DFT results

| Crystal | Space group | System | Method | Remark | Calculated band gap E_g [eV] | experiment |
|---|---|---|---|---|---|---|
| Ba2MgF6 | I4/mmm | - | HSE06 | - | 9.00 | - |
| Ce2Ho3Pa3O16 | P-4m2 | - | HSE06 | 4f levels left out | 3.56 | - |
| Tl2PdICl3 | Amm2 | - | HSE06 | - | 1.63 | - |
| BaAlGeF | P4/nmm | - | PBEsol | - | 0.00 | - |
| GeO | Imm2 | - | Hartree-Fock | - | 9.09 | - |
| MgSe0.111Te0.889 | F-43m | random solid solution | HSE06 | - | 3.22 | - |
| NbCuAl | Imma | - | PBEsol+SOC | - | 0.00 | - |
| ZnSc2GeN4 | I-42m | - | HSE06 | - | 3.35 | - |
| PrRhSi | P4/nmm | - | HISS | - | 0.00 | - |
| baddeleyite-type HfO2 | - | -2% biaxial strain parallel to (010) | DD-PBE0 | - | 6.06 | unstrained HfO2 (monoclinic, P21/c): band gap 5.7 eV |
| Nb3MoRu2 | Cmmm | (001)-plane biaxial strain: +1.5%, cell clamped out of plane | HSE06 | - | 0.00 | - |
| wurtzite GaP | P63mc | - | r²SCAN+D3(BJ) | - | 1.79 | GaP (P63mc): band gap 2.19 eV (nanostructure, film, 10 K, photoluminescence excitation) |
| BaSr4S5 | Immm | - | HSE06 | - | 3.33 | - |
| C8H7BrO2 | P-1 | - | HSE06+D3 | - | 3.47 | - |
| Ti3AuAl2 | P4/mmm | - | HSE06 | - | 0.00 | - |
| K4PaO5 | P-1 | - | r2SCAN | - | 0.19 | - |
| epsilon-InSe | - | - | GW (G0W0 from r²SCAN) | - | 1.41 | band gap 1.31 eV (4 K, near-band-edge photoluminescence peak) |
| Ir3In4 | R-3m | - | r2SCAN | - | 0.00 | - |
| CaAuP | P-6m2 | - | PBEsol | - | 0.00 | - |
| HgZnS2 | P-4m2 | - | HSE06 | - | 1.57 | - |
| YTlGeI6 | P312 | - | HSE06 | - | 3.45 | - |
| CuAu-ordered CuInS2 | P-4m2 | - | HSE06 | - | 1.13 | CuInS2 (chalcopyrite, I-42d): band gap 1.5 eV |
| CaAg2SiSe4 | I-42m | - | HSE06 | - | 0.62 | - |
| HfW2O8 | P-3m1 | - | HSE06 | - | 5.30 | - |
| TaPd6Cu5 | - | (010) film, about 12 Å thick ({110} on the underlying tetragonal axes), with Au for the outermost Cu | LDA | - | 0.00 | - |
| Na3WO4F | Pnma | - | HSE06 | - | 6.36 | - |
| LaSc2Ag | P4/mmm | - | r2SCAN | - | 0.00 | - |
| FeIr2 | C2/m | - | r2SCAN | - | 0.00 | - |
| ZrP2O7 | Pnnm | - | HSE06 | - | 6.07 | - |
| FeZn13 | C2/m | +2.4% biaxial strain in the (001) plane, other dimensions held | r²SCAN+rVV10 | - | 0.00 | - |
| MgLa2ZrO6 | R-3 | - | B3LYP | - | 6.36 | - |
| CsMo3O9 | C2/m | - | HSE06 | - | 1.17 | - |